DFT results

amorphous aluminum silicon oxynitride (Si/(Al+Si) = 0.3, N/(N+O) = 0.39) / r2SCAN+rVV10 (remark: a learned potential made the glass) / optical dielectric constant: 3.31 / total static dielectric constant: 8.86
Sn4TeSe2S in P2/m, electrons / r2SCAN+SOC (remark: The undoped crystal's own electrons and holes change the coefficient by 10 μV/K or more up to 10²⁰ per cm³ at 300 K, up to 10²⁰ at 600 K and up to 10²⁰ at 900 K, and the second set's often at heavier doping and lower temperature too. Those values, of which some even have their sign reversed, hang on the overlap, and on giving electrons and holes the same relaxation time. r2SCAN can close a real gap. HSE06 gives these bands no gap) / maximum PF/τ at 300 K: 6.9 ×10¹⁰ W/(m K² s) / maximum PF/τ at 600 K: 27 ×10¹⁰ W/(m K² s) / maximum PF/τ at 900 K: 59 ×10¹⁰ W/(m K² s)
Si₂N₂O(110)/IrF₃(011̄2) heterojunction / r2SCAN+rVV10 with HSE06 band edges / valence band offset ΔEv (positive if lower in IrF₃): -0.84 eV / conduction band offset ΔEc (positive if lower in IrF₃): 2.58 eV
CdGaAlSSe3 in P1 / hybrid DFT (HSE06) / theoretical E_gap: 2.95 eV
Ca₂PdSe in R3̄m / DFT (PBEsol) (remark: doubtful) / harmonic average of the effective mass of holes over crystal directions: 0.111 m_e
KLiNpBr₅ in C2/c / r2SCAN+U / net spin moment: 0.50 μB per atom
a-Si-C (12 at.% C, balance Si, ρ = 2.257 g/cm³) / r2SCAN+rVV10 (remark: a learned potential made the glass) / Young's modulus of elasticity: 121.311 GPa / avg. bond length: 2.284 Å / formation energy: 0.289 eV atom⁻¹ / P: -4.234 GPa
tetragonal hafnium(IV) oxide, native Hf interstitial (Hfᵢ) / r2SCAN with HSE06 band edges (remark: further charges may be stable) / ZPL (h⁺ capture at q = +3): 4.23 eV / mean phonon energy ħω for hole capture at q = +3: 59 meV
GaN with an a-Hf₀.₆Ti₀.₄O₂ overlayer / r2SCAN with hybrid band edges (remark: a learned potential made the glass) / valence-band offset ΔEv (hole barrier): 0.921 eV
ceria (ceric oxide) in Fm3̄m / revPBE+D3 / C33: 338 GPa / C44: 52.0 GPa / C66: 52.0 GPa [lab value: C44 60 GPa (Brillouin scattering)]
Cs₄Te₃S₃ in P1 / DFT (r2SCAN) / net spin moment: 0.00 μB per atom
Ca2CoNbO6 in P21/m / r2SCAN+U shifted to the HSE06 gap / refractive index n (λ → ∞): 2.24 / high-frequency relative permittivity: 5.02 / n(589 nm): 2.37 / long-wavelength Δn: 0.153 / 589 nm birefringence: 0.241 / Vd: 11
D03 Mn₃Ga, (111)-plane biaxial strain: +3%, cell clamped out of plane / DFT-LDA / density of electronic states g(E) within roughly 0.2 eV on either side of the Fermi level: 1.141 states/eV per atom / average vF: 1.543 10⁵ m/s / maximum local spin moment: 2.224 μB / magnetocrystalline anisotropy K per atom (K > 0 for an easy axis): -0.007 meV per atom / magnetocrystalline anisotropy energy per unit volume (positive values favor an easy axis): -0.102 MJ/m³ / element-resolved orbital moment for the most magnetic element: 0.032 μB [lab value: unstrained Mn3Ga (D0_22, I4/mmm): ordered moment 3.29 μB (for Mn, 2b site, total magnitude, tilted 21 deg from c-axis, neutron diffraction), magnetic anisotropy constant 1 MJ/m³ (298 K)]
vacancy-ordered double perovskite Cs2PtBr6 in Fm-3m / r2SCAN+rVV10 / number of electrons in occupied 5p states per Cs atom: 6.0 / band center ε_5p − E_VBM of occupied Cs states: -6.34 eV / number of electrons in occupied 5d states per Pt atom: 8.3 / band center ε_5d − E_VBM of occupied Pt states: -3.22 eV / number of electrons in occupied 4p states per Br atom: 5.4 / band center ε_4p − E_VBM of occupied Br states: -1.42 eV
BaRuIn₂Ga in P4/mmm / DFT (r2SCAN) / Ba 5d projected DOS at the Fermi level (states/eV per Ba atom): 1.21 / Ru 4d projected DOS at the Fermi level (states/eV per Ru atom): 1.02 / In 5s projected DOS at the Fermi level (states/eV per In atom): 0.006 / In 5p projected DOS at the Fermi level (states/eV per In atom): 0.35 / Ga 4s projected DOS at the Fermi level (states/eV per Ga atom): 0.005 / Ga 4p projected DOS at the Fermi level (states/eV per Ga atom): 0.25
C₂H₁₈N₁₈ in P1̄ / r2SCAN+rVV10 / electric field gradient Vzz at C: -0.63 ×10²¹ V/m² / EFG asymmetry parameter η at the C site: 0.81
La2PtSi in Amm2 / DFT (r2SCAN) / unscreened free-carrier plasma energy ħω_p: 2.57 eV / minimum unscreened ħω_p over polarizations: 2.08 eV / lowest volume plasmon energy Ep: 12.81 eV / −Re(ε)/Im(ε) at a wavelength of 633 nm: 0.03 / solar absorptance of an opaque sample: 47 % / T_vis of a 10 nm film: 30 %
Y₅Si₃H in P6₃/mcm / DFT (r2SCAN) / imaginary dielectric function ε2 (interband only) at 3 eV: 10 / imaginary dielectric function ε2 (interband only) at 5 eV: 8.9
YCu₂ in Imma / DFT (PBEsol) / ΔEf: -0.25 eV atom⁻¹
Ge4TeSe3 in R3m, electrons / r2SCAN+SOC (remark: The undoped crystal's own electrons and holes change the coefficient by 10 μV/K or more up to 10¹⁸ per cm³ at 300 K, up to 10¹⁹ at 600 K and up to 10²⁰ at 900 K, and the second set's often at heavier doping and lower temperature too. Those values hang on the gap, and on giving electrons and holes the same relaxation time. r2SCAN usually makes a gap too narrow. HSE06 gives these bands a gap of 0.21 eV) / thermoelectric power at 600 K and a carrier density of 1e+18 cm⁻³: -30 uV/K / thermoelectric power at 600 K and a carrier density of 1e+19 cm⁻³: -141 uV/K / thermoelectric power at 600 K and a carrier density of 1e+20 cm⁻³: -132 uV/K / thermoelectric power at 600 K and a carrier density of 1e+21 cm⁻³: -66 uV/K
BaCrV₂O₈ in P3̄m1 / MS2 (remark: doubtful: it includes the strain energy of another functional's geometry) / ΔEf: -2.42 eV atom⁻¹
ScTiSbO₆ in P3̄1c, Ti-on-Sc antisite defect (TiSc), growth conditions giving the lowest defect formation energy / r2SCAN with HSE06 band edges / E_form (EF at midgap): 0.17 eV
MgCl₂·H₂O in Pnma / r2SCAN+rVV10 / average Bader charge of Mg: 1.75 e / average Bader charge of O: -1.30 e / average Bader charge of H: 0.63 e / average Bader charge of Cl: -0.85 e
LaIrGe in P213 / DFT (r2SCAN) / plasma energy ħω_p: 2.70 eV / rms Fermi velocity ⟨v_F²⟩^(1/2): 4.82 ×10⁵ m/s / figure of merit ρ0λ: 33.1 ×10⁻¹⁶ Ω m²
AuAsTe₄ in C2/m, under 4.5 GPa pressure / DFT (PBEsol) / lowest ω_opt(Γ) (< 0 if imaginary): 48.97 1/cm
trisodium nitride in Pm3̄m / rev-vdW-DF2 / density of electronic states g(E) within roughly 0.2 eV on either side of the Fermi level: 0.677 states/eV per atom / average vF: 1.304 10⁵ m/s
Zr3Ni8Pt in R3m / DFT (r2SCAN) / plasma energy ħω_p: 1.95 eV / rms Fermi velocity ⟨v_F²⟩^(1/2): 1.70 ×10⁵ m/s / figure of merit ρ0λ: 23.3 ×10⁻¹⁶ Ω m² / lowest free-carrier plasma energy: 1.95 eV / largest principal value of ωp: 1.96 eV / product of resistivity and electron mean free path along the most favourable axis: 22.8 ×10⁻¹⁶ Ω m²
NaLiAl₂Te₄ in I4̄ / PET-OMAD-S+D3(BJ) (machine-learned potential) / ΔEf: -0.55 eV atom⁻¹
Mg₃Pt in P6₃/mmc / DFT (r2SCAN) / B0: 77 GPa
PdInBi in F-43m / DFT (r2SCAN) / Pd 4d projected DOS at the Fermi level (states/eV per Pd atom): 0.21 / In 5s projected DOS at the Fermi level (states/eV per In atom): 0.15 / In 5p projected DOS at the Fermi level (states/eV per In atom): 0.23 / Bi 6s projected DOS at the Fermi level (states/eV per Bi atom): 0.043 / Bi 6p projected DOS at the Fermi level (states/eV per Bi atom): 0.39
CuAg3Zn4 in P4/mmm / DFT (r2SCAN) / electric field gradient Vzz at Cu: 0.95 ×10²¹ V/m² / EFG asymmetry parameter η at the Cu site: 0.00 / abs(CQ) for Cu: 5.06 MHz / highest nuclear quadrupole resonance frequency of copper: 2.53 MHz
Ca4SeS3 in P2/c / DFT (r2SCAN) / modulus of rigidity: 41.2 GPa / Young's modulus of elasticity: 100 GPa / Poisson ratio: 0.22 / density ρ: 2.92 g/cm^3 / bulk modulus (K): 58.8 GPa / A^U: 0.25